Experimental results

- K2Hf3OF12 (R-3m, hexagonal axes, Z = 6, 293 K, diffraction): conventional cell volume (experimental) 1459 Å³